[r2SCAN] Tl6WO12 (R-3): average volume per atom = 13.6 Å³ per atom
[r2SCAN] CoPt3 (I4/mmm, No. 139): average volume per atom = 14.5 Å³ per atom; vs expt.: CoPt3 (Pm-3m): volume = 14.06 Å³/atom (diffraction)
[PBEsol] YLuAg4O8 (I-4): average volume per atom = 12.2 Å³ per atom
[SevenNet-l3i5 (machine-learned potential)] Co2NbSi2 (I4/mmm, No. 139): average volume per atom = 12.7 Å³ per atom
[r2SCAN] Zn2Ge (Fm-3m): average volume per atom = 17.7 Å³ per atom
[optB86b-vdW+U] scheelite-type CaMoO4 (I41/a), +1% biaxial strain in the (001) plane: average volume per atom = 13.2 Å³ per atom; vs expt.: unstrained CaMoO4 (I41/a): volume = 12.98 Å³/atom (diffraction)
[rev-vdW-DF2] Al2Cu2Se3Te (Pm, No. 6): average volume per atom = 23.8 Å³ per atom
[optPBE-vdW] Na2O4PTl (I-42m, No. 121): average volume per atom = 15.0 Å³ per atom
[r2SCAN] AuK3Na2O2Te (P-4m2, No. 115): average volume per atom = 26.8 Å³ per atom
[r2SCAN+U] O48Sc7Sr16W8Zr (P1, No. 1): average volume per atom = 13.1 Å³ per atom
[r2SCAN] Hf2Mo2N (P4/mmm): average volume per atom = 15.2 Å³ per atom
[HISS] Al2BiSbTi8 (P-1, No. 2): average volume per atom = 17.2 Å³ per atom
[r2SCAN] AlInS2 (C2/c, No. 15): average volume per atom = 24.7 Å³ per atom
[optB88-vdW] Heusler InPd2Ti: average volume per atom = 16.9 Å³ per atom
[r2SCAN+rVV10] C7H16N2O4 (P21, No. 4): average volume per atom = 8.1 Å³ per atom
[MACE-MPA-0 (machine-learned potential)] Ti2Nb2CN3 (Amm2): average volume per atom = 10.6 Å³ per atom
[r2SCAN] Fe9Sn (P-1, No. 2): average volume per atom = 12.5 Å³ per atom
[vdW-DF-cx] BeC2Li3 (Cm, No. 8): average volume per atom = 11.0 Å³ per atom
[r2SCAN] K5TlF8 (I-4): average volume per atom = 15.8 Å³ per atom
[r2SCAN] Ge2Na2O7Zr (P-1, No. 2): average volume per atom = 13.4 Å³ per atom
[r2SCAN] Al24Mg4Pd9 (P-1, No. 2): average volume per atom = 16.7 Å³ per atom
[r2SCAN] MgTiRhTl (F-43m): average volume per atom = 17.0 Å³ per atom
[r2SCAN] VNiRhPt (I-4m2): average volume per atom = 13.1 Å³ per atom
[r2SCAN] As2Bi5Ga6In2Sb (Fmm2, No. 42): average volume per atom = 30.7 Å³ per atom
[r2SCAN] SrZr0.875Sn0.125O3 (Pnma, No. 62), configurationally random alloy: average volume per atom = 13.8 Å³ per atom
[r2SCAN+rVV10] Rb2PaPo3 (C2/m): average volume per atom = 43.2 Å³ per atom
[r2SCAN] CoCrFePb (F-43m, No. 216): average volume per atom = 14.2 Å³ per atom
[r2SCAN+SOC] scheelite LaNbO4: average volume per atom = 14.2 Å³ per atom; vs expt.: LaNbO4 (C2/c): volume = 13.85 Å³/atom (diffraction)
[r2SCAN] Au2In2NiPdZr2 (P-4m2, No. 115): average volume per atom = 18.1 Å³ per atom
[PET-OMat-S (machine-learned potential)] CuK2P2Rb3 (R-3m, No. 166): average volume per atom = 31.9 Å³ per atom
[r2SCAN] La2Mn2C2N (C2/m): average volume per atom = 14.5 Å³ per atom
[r2SCAN] B2Fe5Ga2 (Cmce, No. 64): average volume per atom = 10.8 Å³ per atom